Crystal; Symmetry; Case; Method; Remark; Result; measured
Pt3B; P6322, hexagonal; -; PET-OMAD-S (machine-learned potential); -; "second-order elastic constant C44 42.90 GPa; isotropic Poisson ratio (VRH) 0.455; aggregate compressional wave velocity V_P 3.835 km/s; polycrystalline transverse sound velocity 1.097 km/s; Debye temperature derived from elastic moduli 156.6 K"; -
orthorhombic TaB(001)/cubic PbS(100) stack; -; -; r2SCAN+rVV10; -; minimum interfacial distance 2.43 Å; -
TiCr3Ge2C2; P3m1, trigonal; -; r2SCAN + SOC; -; "titanium orbital moment m_orb for S ∥ c -0.003 μB; orbital moment μ_L of Ti for spins parallel to the a axis -0.004 μB"; -
La2NiCoO6; R-3; -; r2SCAN+U; -; K_0 176 GPa; -
Mg7In2Ga2; C2/m, monoclinic; -; DFT (r2SCAN); -; "magnitude of C_Q(Ga) 23.9 MHz; highest pure quadrupole resonance frequency of gallium 13.5 MHz"; -
AgH3F4; R-3c, rhombohedral; -; DFT (r2SCAN); -; ΔH_f -1.55 eV atom⁻¹; -
Ag2InGaTe4; I-42m, tetragonal; hole carriers; HSE06 + SOC; -; "largest ratio of power factor to scattering time at room temperature with a thermopower of at least 100 μV/K in magnitude 4.4 ×10¹⁰ W/(m K² s); largest ratio of power factor to scattering time at 600 K with a thermopower of at least 100 μV/K in magnitude 17 ×10¹⁰ W/(m K² s); largest ratio of power factor to scattering time at 900 K with a thermopower of at least 100 μV/K in magnitude 37 ×10¹⁰ W/(m K² s)"; -
C16H20CoO10; P-1, triclinic; -; r2SCAN+rVV10; -; V/N 8.4 A^3/atom; volume = 9.00 Å³/atom (293 K, diffraction)
AgBiP2S6; P-1, triclinic; -; revTPSS; it relaxed far from the starting structure; "a-axis lattice constant 6.418 Å; lattice parameter b 7.366 Å; c 9.798 Å; unit cell angle ∠(b, c) 94.88 deg; β 89.65 deg; γ 97.10 deg"; a = 6.383, b = 7.144, c = 9.537 Å (single crystal, 298 K, single-crystal X-ray diffraction, on the paper's own axes)
glassy 45BaO-18.3B2O3-36.7SiO2 (mol%); -; -; r2SCAN+rVV10; a learned potential made the glass; "glass-limit thermal conductivity at room temperature from Cahill's formula 0.71 W/(m K); high-temperature amorphous limit of thermal conductivity (Cahill–Pohl) 0.76 W/(m K); longitudinal speed of sound 4.13 km/s; transverse sound velocity 2.16 km/s"; -
Y2GeRuO8; C2, monoclinic; -; DFT (r2SCAN); -; magnetization M 0.00 Bohr magnetons per atom; -
CaZnGa; Pnma, orthorhombic; -; DFT (r2SCAN); -; "magnitude of C_Q(Zn) 11.5 MHz; highest pure quadrupole resonance frequency of zinc 3.42 MHz; gallium electric field gradient (V_zz) 6.38 ×10²¹ V/m²; Ga quadrupolar asymmetry parameter η_Q 0.04; magnitude of C_Q(Ga) 26.4 MHz; highest pure quadrupole resonance frequency of gallium 13.2 MHz"; -
Hf2ZrIr2In3; Amm2, orthorhombic; -; DFT (r2SCAN); -; "number of 5s electrons per indium atom in filled states 1.0; occupied In 5s band center relative to the Fermi level -6.34 eV; number of 5p electrons per indium atom in filled states 2.3; occupied In 5p band center relative to the Fermi level -3.27 eV"; -
(NH4)2RuCl6; Fm-3m, cubic; -; r2SCAN+rVV10; -; "E_hull 0.0 meV atom⁻¹; atomisation energy per atom 3.28 eV atom⁻¹; ρ_calc 2.54 g/cm^3"; -
InGa6N7; R3m, rhombohedral; -; PET-OMAD-S+D3(BJ) (machine-learned potential); without LO-TO splitting; maximum zone-center phonon frequency (no LO-TO splitting) 727 cm⁻¹; -
La2Sb2TeS; P4mm; -; r2SCAN+rVV10; -; "unscreened intraband plasma energy 4.35 eV; smallest principal Drude plasma energy ħω_p 0.35 eV; lowest plasmon frequency 15.09 eV; solar-weighted absorptance of an optically thick sample 51 %; T_vis of a 10 nm film 59 %; width of the hyperbolic region 0.63 eV"; -
SrAuNi4; P-6m2; -; PET-OMat-S (machine-learned potential); -; ΔH_f -0.10 eV atom⁻¹; -
NbW2Se4S2; R3m, rhombohedral; -; r2SCAN+rVV10; -; "mean net atomic charge of Nb from Bader analysis 1.71 e; mean net atomic charge of W from Bader analysis 1.18 e; mean net atomic charge of Se from Bader analysis -0.57 e; mean net atomic charge of S from Bader analysis -0.89 e"; -
YbNiPtAs2; Cmme; 1 + 1 superlattice; hybrid DFT (HSE06); doubtful; DOS near E_F (about ±0.4 eV) 0.329 states/eV per atom; -
pentaniobium trisilicide; I4/mcm, tetragonal; -; r2SCAN+D3(BJ)-ATM; -; DOS near E_F (about ±0.4 eV) 0.391 states/eV per atom; -
HoCoAl2; Cmcm; (130) surface, no spin; DFT (r2SCAN); -; surface energy 1.53 J m⁻²; -
Ba2NiPtO6; P-3m1, trigonal; -; r2SCAN+U + SOC; "The undoped crystal's own electrons and holes change the coefficient by 10 μV/K or more up to 10¹⁹ per cm³ at 900 K, and the second set's often at heavier doping and lower temperature too. Those values, of which some even have their sign reversed, hang on the gap, and on giving electrons and holes the same relaxation time. HSE06 gives these bands a gap of 2.47 eV; The holes are so heavy that they may hop rather than move in bands, which the calculation assumes"; "ratio of a-axis electrical conductivity to relaxation time at 600 K without doping 0.00010 ×10¹⁸ per Ω m s; ratio of a-axis electrical conductivity to relaxation time at 900 K without doping 0.0077 ×10¹⁸ per Ω m s; undoped electrical conductivity over relaxation time along the c axis at 600 K 0.00012 ×10¹⁸ per Ω m s; undoped electrical conductivity over relaxation time along the c axis at 900 K 0.0095 ×10¹⁸ per Ω m s"; -
Hf5B6; Cmmm, orthorhombic; -; DFT (r2SCAN); -; "elastic stiffness constant C11 519 GPa; elastic stiffness constant C12 81.0 GPa; elastic stiffness constant C13 98.9 GPa; elastic stiffness constant C22 399 GPa; elastic stiffness constant C23 120 GPa; elastic stiffness constant C33 419 GPa"; -
ScPSe4; P-1, triclinic; n-type conduction; HSE06 + SOC; -; "thermopower at room temperature for a doping level of 1e+18 cm⁻³ -527 μV/K; thermopower at room temperature for a doping level of 1e+19 cm⁻³ -330 μV/K; thermopower at room temperature for a doping level of 1e+20 cm⁻³ -143 μV/K; thermopower at room temperature for a doping level of 1e+21 cm⁻³ -27 μV/K"; -
TiMo5Si4; P4/mmm, tetragonal; -; DFT-PBEsol; -; lowest zone-center optical phonon frequency (negative if imaginary) -53.53 cm⁻¹; -
SrCaCu2Ge2; P-3m1; -; DFT (r2SCAN); -; "imaginary part of the interband dielectric function at 0.5 eV 11; imaginary part of the interband dielectric function at 0.75 eV 3.8; imaginary part of the interband dielectric function at 1 eV 15; imaginary part of the interband dielectric function at 1.25 eV 22; imaginary part of the interband dielectric function at 1.5 eV 18; imaginary part of the interband dielectric function at 2 eV 15"; -
SiTeS; Cc; -; r2SCAN+rVV10; -; "ρ_calc 3.73 g/cm^3; energy relative to competing phases 48 meV atom⁻¹; atomisation energy per atom 3.84 eV atom⁻¹"; -
Mn2OF2; C2/c, monoclinic; -; r2SCAN+U; -; "mean atoms-in-molecules (AIM) basin volume for Mn 10.6 Å3; mean atoms-in-molecules (AIM) basin volume for O 14.3 Å3; mean atoms-in-molecules (AIM) basin volume for F 13.4 Å3"; -
orthorhombic LaRh(111)/orthorhombic RuGa2(111) stack; -; -; r2SCAN+rVV10; -; "minimum interfacial distance 2.42 Å; interface dipole potential -1.84 eV"; -
Rb2CuCoCl6; C2/m, monoclinic; -; r2SCAN+U; -; "first-neighbor distance r(Cu–Cl) 2.31 Å; first-neighbor distance r(Co–Cl) 2.32 Å; first-neighbor distance r(Rb–Cl) 3.43 Å"; -
Ce(IO3)4; P42/n; -; hybrid DFT (HSE06); -; "calculated minimum direct energy gap 3.13 eV; calculated E_gap with SO coupling 3.00 eV; calculated direct band gap with SOC 3.00 eV"; -
MnPt2; I41/amd; -; DFT (r2SCAN); -; Fermi-level density of states 0.35 per eV per atom; -